We ran DFT (r2SCAN) on hexagonal V4InC3 (space group #194) and found that its volume-normalized absorption cross section of a small nanosphere in water (400–700 nm) is 12 μm²/μm³ and its volume-normalized absorption cross section of a small nanosphere in water (700–1350 nm) is 3.1 μm²/μm³.
When Ba2YAlO5 (space group Imma) is calculated with hybrid DFT (HSE06), the calculated lowest direct band-gap energy E_dir is 4.557 eV.
When trigonal RbCr(SO4)2 (space group #147) is calculated with r²SCAN+U, the bulk-to-shear modulus ratio is 1.14, the vl is 4.56 km s⁻¹, the shear wave velocity is 2.90 km s⁻¹, the average sound velocity is 3.19 km s⁻¹, the Debye temperature (ΘD) is 395 K and the κ_min is 1.0 W m-1 K-1.
When white tin (elemental tin) (-1.2% biaxial strain in the (100) plane) is calculated with HSEsol, the density of states within about 0.2 eV of the Fermi energy is 0.403 states/eV per atom and the Fermi-surface average of vF is 14.75 10⁵ m/s.
When trigonal LaGeSbO6 (space group #149) is calculated with DFT (r2SCAN), the Frohlich constant for electrons is 2.24, the polaron binding energy for electrons is 139 meV, the polaron-renormalized electron effective mass is 0.77 mₑ and the average longitudinal optical (LO) phonon energy is 60 meV.
When tetragonal NaCd2InTe4 (space group #121) is calculated with hybrid DFT (HSE06), the calculated minimum direct energy gap is 1.76 eV.
We ran PET-MAD-S 1.6 (machine-learned potential) on tetragonal HfTa2Mo (space group #123) and found that its mean atomic volume is 18.4 Å³/atom.
We ran DFT (r2SCAN) on orthorhombic SmPtAl (space group #62) (remark: 4f moments left out) and found that its net magnetization is 0.00 Bohr magnetons per atom.
When C9H4MnN2O4 (space group P21/c) is calculated with r²SCAN+rVV10, the ΔHf is -0.50 eV/atom.
We ran r²SCAN with spin–orbit coupling on triclinic La2CrO2Se2 (space group #2) and found that its magnetic anisotropy energy density is 0.20 MJ/m³ and its magnetic anisotropy energy (MAE) is 0.17 meV per magnetic atom.
We ran DFT (r2SCAN) on GeRu2O6 (space group Immm) and found that its net magnetization is 0.00 Bohr magnetons per atom.
When rhombohedral GeAs2Te4 (space group #166) (+2.4% biaxial strain in the (0001) plane, other dimensions held) is calculated with GW (G0W0@r²SCAN) (remark: doubtful), the calculated lowest direct band-gap energy E_dir is 0.495 eV.
We ran DFT (r2SCAN) on Zn2GeO4 (space group R-3) and found that its valence-band hole effective mass within the ab plane is 20 mₑ and its mh* along c is 2.3 mₑ.
When tetragonal ordered LiGa0.5Al0.5Te2 (space group #82) is calculated with r²SCAN+rVV10 shifted to the HSE06 gap, the refractive index in the long-wavelength limit is 2.50, the electronic contribution to the dielectric constant is 6.26, the real part of the complex refractive index at 589 nm is 2.72, the long-wavelength birefringence is 0.019, the birefringence at 589 nm is 0.046 and the direct absorption onset at α = 1 μm⁻¹ is 2.99 eV.
When tetragonal FePd6Au (space group #123) is calculated with PBEsol+DMFT at 600 K with a fixed double counting, the magnetic-ion character at the poorer band edge in DMFT, set to 0 if gapless or if a wide band determines the gap is 0.00 %.
When tetragonal calcium silicon nitride (space group #122) is calculated with hybrid DFT (HSE06), the calculated minimum direct energy gap is 5.58 eV and the calculated E_gap with SO coupling is 5.40 eV. Experiment gives CaSiN2 (Pbca) an optical gap of 4.5 eV (at an unstated temperature, by diffuse reflectance). Experiment gives CaSiN2 (orthorhombic, Pbca) an optical gap of 4.16 eV (approximate value, diffuse reflection spectrum).